Computed values

Crystal  Symmetry  Functional  θD^el [K]  measured
monoclinic W2Ta5  C2/m, #12  HSE06 hybrid DFT  293.1  -
tetragonal InWZr2  P4/mmm, #123  DFT (PBEsol)  283.5  -
tetragonal ZnRu2Zr  P4/mmm, #123  HSE12s  402.5  -
tetragonal CdBeSi2As4  I-4, #82  DFT (PBEsol)  360.4  -
hexagonal AuCaAs  P-6m2, #187  PET-OMAD-S (machine-learned potential)  226.4  -
orthorhombic SnAu3Cu2  Cmmm, #65  HSE06 hybrid DFT  151.1  -
monoclinic PtTaSi  P21/m, #11  DFT (PBEsol)  334.1  PtTaSi (Pnma): Debye temperature = 318 K (polycrystal, calorimetric, low-temperature specific heat)
NaInZrF6  P312  DFT (PBEsol)  188.6  -